DFT results

When holes in anti-CdCl2-type Cs2O in R-3m is calculated with HSE06 + SOC, the (S²σ/τ)_max at T = 300 K is 18 ×10¹⁰ W/(m K² s), the (S²σ/τ)_max at T = 600 K is 30 ×10¹⁰ W/(m K² s) and the (S²σ/τ)_max at T = 900 K is 34 ×10¹⁰ W/(m K² s).
We ran r2SCAN meta-GGA on zabuyelite (dilithium carbonate) in C2/c and found that its compression modulus is 60 GPa. Experimentally, Li2CO3 (C2/c) has a bulk modulus of 31.5 GPa (powder, high-pressure neutron diffraction).
We ran r2SCAN+rVV10 on rhombohedral gallium monosulfide in R3m (at a temperature of 300 K) and found that its median free path ℓ of the phonons that carry heat is 120 nm, its median vg (heat carriers) is 2.6 km/s and its median heat-carrier lifetime is 41 ps.
When rhombohedral K3Na3ZnF8 in R-3m is calculated with r2SCAN meta-GGA, the ΔE_hull is 48 meV/atom, the crystal binding energy relative to isolated atoms is 3.82 eV atom⁻¹ and the ρ is 2.87 g/cm^3.